PBE+D3(BJ) gives Bi-site Ge in TaBiS4 (#187) (1 in 4) a substitution energy E_sub of -0.59 eV. r2SCAN meta-GGA gives ThYSbTe (#123) a magnetic moment of 0.00 μ_B/atom. r2SCAN meta-GGA predicts that Na6Fe4O9 (P-1) has a calculated band gap of 2.18 eV. r²SCAN+U+rVV10 predicts that MnCaO4H3 (#2) has a magnetic moment of 0.00 μ_B/atom. r2SCAN meta-GGA predicts that Cr5FeS8 (#10) has a magnetic moment of 0.86 μ_B/atom. DFT (PBEsol) predicts that titanium disilicide (#139) has a V/N of 13.9 Å³ per atom. In experiments on TiSi2 (Fddd), the volume is 14.14 Å³/atom (diffraction). r²SCAN+rVV10 predicts that U2O3Cl4 (C2/m) (remark: the magnetic order is undecided) has a magnetic moment of 0.22 μ_B/atom. DFT (PBEsol) gives Ga3P2As (P-4m2) an a of 3.897 Å, a unit cell dimension c of 16.52 Å, a crystallographic density D_x of 4.581 g cm⁻³, a mean nearest-neighbour distance of 2.381 Å and an average distance between P and its 4 nearest neighbours of 2.366 Å. DFT (PBE) predicts that BiBa2SbS6 (#12) has a V/N of 27.7 Å³ per atom. r²SCAN+D3(BJ) gives an isolated sheet of SnSeTe (two layers, turned 180°, Te over Se) a density of states N(E) averaged over approximately E_F ± 0.2 eV of 0.315 states/eV per atom. r²SCAN+rVV10 predicts that AlReO2F4 (P4/mmm) has a crystallographic density D_x of 5.16 g cm⁻³, an energy relative to the most stable decomposition products of 71 meV atom⁻¹, an atomisation energy per atom of 5.47 eV per atom and an electronic density of states at the Fermi level N(E_F) of 0.13 per eV per atom. r2SCAN meta-GGA gives Li2HF (Pmc21) a static relative permittivity of 5.1. DFT (PBE) gives NbWC2 (#187) (on the lattice of TaNbC2) a density of states N(E) averaged over approximately E_F ± 0.2 eV of 0.528 states/eV per atom and a mean Fermi velocity ⟨v_F⟩ of 3.539 10⁵ m/s. r2SCAN meta-GGA gives potassium fluorozirconate (#15) a formation enthalpy of -3.70 eV per atom. DFT (PBEsol) gives lithium aluminum bromide (#11) a crystallographic density D_x of 3.29 g cm⁻³. r²SCAN+rVV10 gives La2PI (#166) a formation enthalpy of -1.69 eV per atom.